compound, source, linear thermal expansion coefficient [10⁻⁶/K]
"NdInO3 (Pnma, polycrystal, 300 to 1100 K)", experimental, 8.89
"Ca5P3O12.89H0.89F0.09Cl0.04 (P63/m, in the basal plane, 295 to 1173 K)", experimental, 14.3
"KY(WO4)2 (C2/c, powder, along a, 298 to 773 K)", experimental, 11
"NaH (Fm-3m, 295 K)", experimental, 64
"CsSnBr3 (Pm-3m, powder, 300 to 420 K)", experimental, 35